Simulation summary

DFT-r2SCAN predicts that interstitial H at the Si0.5Ge0.5/Si(001) interface (1.69×10¹⁴ per cm²) (remark: the alloy is an ordered stand-in) has a dopant segregation energy (interface minus Si bulk) of 0.00 eV, a segregation energy from bulk Si0.5Ge0.5 of -0.10 eV and a dopant energy difference (Si0.5Ge0.5 interior minus Si interior) of 0.10 eV.
r²SCAN with HSE06 band edges predicts that a vacant K site (Va_{K}) in KNa2O(OH) (space group I4mm) (in the growth that favours it most) (remark: further charges may be stable) has a defect formation energy ΔHD,q (q = 0, EF = EV) of 0.94 eV and a defect formation energy ΔHD,q (q = -1, EF = EV) of 2.22 eV.
r²SCAN+U predicts that Ba2La3Cr3Ti2O15 (space group Cmmm) has an enthalpy of formation of -3.26 eV atom⁻¹.
DFT-r2SCAN predicts that Gd2W2O9 (space group P21/c) (at 300 K) has a frequency below which phonons contribute 50% of κL in 100 nm grains of 53 1/cm and a frequency below which phonons contribute 90% of κL in 100 nm grains of 228 1/cm.
G0W0@r²SCAN gives MgHf4N5 (space group I4/m) a G0W0 quasiparticle lifetime of electrons 2 eV above the Fermi level of 8.1 fs, a hot-electron inelastic mean free path at 2 eV calculated with G0W0 of 6.1 nm, a hot-electron inelastic mean free path at 5 eV calculated with G0W0 of 0.9 nm, a hot-hole lifetime at 2 eV (G0W0) of 4.7 fs and a hole λ_inel (2 eV, G₀W₀) of 3.82 nm.
DFT-r2SCAN predicts that Sr3YB24 (space group Pmmm) has a resistivity × MFP, worst axis of 163 ×10⁻¹⁶ Ω m².
AM05 predicts that Sc3Mo4 (space group I4/mmm) (remark: doubtful: it includes the strain energy of another functional's geometry) has an enthalpy of formation of 0.03 eV atom⁻¹.
DFT-r2SCAN predicts that NdTeCl (space group P4/nmm) has a largest on-site spin moment of 2.789 μB.
rev-vdW-DF2 gives Sr2Ru2NiIrAs4 (space group C222) (-3.6% biaxial strain in the (010) plane) a density of electronic states g(E) within roughly 0.2 eV on either side of the Fermi level of 0.490 states/eV per atom, a strain energy per atom of 21.39 meV atom⁻¹ and an average in-plane normal stress (+ tensile, − compressive) of -5.240 GPa.
optB86b-vdW predicts that SrMn2Ge2 (space group Fmmm) (remark: doubtful: the result may owe much to the strain of another method's geometry) has a largest on-site spin moment of 3.251 μB.
DFT-r2SCAN predicts that LiRuO4 (space group Cmcm) has a principal component of the electric field gradient at the lithium site of -0.04 ×10²¹ V/m², a principal component of the electric field gradient at the ruthenium site of -1.15 ×10²¹ V/m², a quadrupole asymmetry parameter for ruthenium of 1, a Ru NQCC (absolute value) of 12.8 MHz and a highest Ru NQR frequency of 3.39 MHz.
DFT-HSE06 predicts that YInV2O8 (space group I-4m2) has a calculated smallest direct gap of 4.17 eV and a calculated fundamental gap including spin–orbit effects of 4.17 eV.
r²SCAN+rVV10 gives amorphous Si0.63B0.21K0.16O1.66 (remark: a learned potential made the glass) a longitudinal sound velocity of 5.12 km/s and a transverse acoustic velocity of 2.99 km/s.
DFT-r2SCAN gives Ag2Au2In (space group C2/c) a principal component of the electric field gradient at the silver site of 1.95 ×10²¹ V/m², a quadrupole asymmetry parameter for silver of 0.83, a principal component of the electric field gradient at the indium site of -1.37 ×10²¹ V/m², a quadrupole asymmetry parameter for indium of 0.10, an In NQCC (absolute value) of 25.6 MHz and a highest In NQR frequency of 4.26 MHz.
DFT (LDA) gives B1 aluminum nitride a V/N of 8.0 Å³ per atom. Experimentally, AlN (P63mc) has a volume of 10.43 Å³/atom (diffraction).
DFT-PBEsol predicts that lithium niobate-type TiFeO3 has a lowest zone-center optical phonon frequency (negative if imaginary) of 135.2 1/cm.